First-principles data

Compound; Space group; Case; Method; Result; lab value
altaite (lead(II) telluride); -; (001) in-plane biaxial strain of +0.75%; DFT-PBEsol; minimum optical phonon frequency ω_min at the Γ point (imaginary modes negative) 33.82 cm^-1; -
rutile zinc difluoride; -; +2.4% equibiaxial strain in (001), other strain components zero; DFT-PBE; minimum optical phonon frequency ω_min at the Γ point (imaginary modes negative) 92.35 cm^-1; -
cubic diamond (carbon); -; (001) in-plane biaxial strain of -0.8%; DFT-PBEsol; "minimum optical phonon frequency ω_min at the Γ point (imaginary modes negative) 1325 cm^-1; Tr(κ_L)/3 at 300 K 2545 W m⁻¹ K⁻¹; lattice thermal conductivity perpendicular to the c axis at 300 K 2531 W m⁻¹ K⁻¹; c-axis κ_lat at 300 K 2572 W m⁻¹ K⁻¹; directionally averaged lattice thermal conductivity at 300 K without isotope scattering 3483 W m⁻¹ K⁻¹"; "unstrained C (Fd-3m): thermal conductivity = 2400 W/(m K) (single crystal, 295 K); unstrained C (diamond, Fd-3m): thermal conductivity = 2000 W/(m K), thermal conductivity = 2000 W/(m K) (293 K)"
δ′-NbN; P63/mmc; +2% biaxial strain in the (0001) plane; SevenNet-0 (machine-learned potential); minimum optical phonon frequency ω_min at the Γ point (imaginary modes negative) 95.36 cm^-1; -
fluorite-type CoSi2; Fm-3m; -1% uniaxial strain along [110]; DFT (r2SCAN); "minimum optical phonon frequency ω_min at the Γ point (imaginary modes negative) 334.8 cm^-1; electron-phonon coupling parameter 0.386; mean free path l_e of conduction electrons at 300 K 11.15 nm"; -
cubic zinc sulphide; -; (001) in-plane biaxial strain of +1.2%; SevenNet-0 (machine-learned potential); minimum optical phonon frequency ω_min at the Γ point (imaginary modes negative) 228.6 cm^-1; -
LaZn3; Pm-3m; -; DFT (r2SCAN); minimum optical phonon frequency ω_min at the Γ point (imaginary modes negative) -52.29 cm^-1; -
cadmium(II) oxide (CdO); Fm-3m; (111) in-plane biaxial strain of -1.5%; DFT-PBEsol; minimum optical phonon frequency ω_min at the Γ point (imaginary modes negative) 260.2 cm^-1; -
TiNbCN; P4/mmm; -; MACE-MPA-0 (machine-learned potential); minimum optical phonon frequency ω_min at the Γ point (imaginary modes negative) 177.1 cm^-1; -
w-BN; P63mc; +1.5% shear strain between [11-20] and [0001]; DFT-PBEsol; "minimum optical phonon frequency ω_min at the Γ point (imaginary modes negative) 468.0 cm^-1; Tr(κ_L)/3 at 300 K 711.1 W m⁻¹ K⁻¹; lattice thermal conductivity perpendicular to the c axis at 300 K 725.6 W m⁻¹ K⁻¹; c-axis κ_lat at 300 K 682.0 W m⁻¹ K⁻¹; directionally averaged lattice thermal conductivity at 300 K without isotope scattering 1318 W m⁻¹ K⁻¹"; "unstrained BN (h-BN, P63/mmc): thermal conductivity = 602 W/(m K) (in the basal plane, 298 K, trilayer, uncertainty 247); unstrained BN (hexagonal (α-BN), P63/mmc): thermal conductivity = 2.9 W/(m K) (along c); unstrained BN (zincblende, F-43m): thermal conductivity = 7.4 W/(cm K)"
cubic ReO3; Pm-3m; at 5 GPa; DFT-PBE; minimum optical phonon frequency ω_min at the Γ point (imaginary modes negative) 376.6 cm^-1; -
2H-ScCuO2; P6_3/mmc; -; PET-OMAD-S (machine-learned potential); minimum optical phonon frequency ω_min at the Γ point (imaginary modes negative) 32.02 cm^-1; -
2H-tin(IV) sulfide; P-3m1; at 1.5 GPa; DFT (LDA); minimum optical phonon frequency ω_min at the Γ point (imaginary modes negative) 210.7 cm^-1; -
ScAlN2; R-3m; -; DFT-PBEsol; "minimum optical phonon frequency ω_min at the Γ point (imaginary modes negative) 217.1 cm^-1; Tr(κ_L)/3 at 300 K 26.11 W m⁻¹ K⁻¹; lattice thermal conductivity perpendicular to the c axis at 300 K 26.08 W m⁻¹ K⁻¹; c-axis κ_lat at 300 K 26.18 W m⁻¹ K⁻¹; directionally averaged lattice thermal conductivity at 300 K without isotope scattering 26.12 W m⁻¹ K⁻¹"; -
half-Heusler TiNiGe; F-43m; -; DFT-PBE; minimum optical phonon frequency ω_min at the Γ point (imaginary modes negative) 235.0 cm^-1; -
tausonite (STO); -; -; DFT-PBEsol; minimum optical phonon frequency ω_min at the Γ point (imaginary modes negative) -72.32 cm^-1; -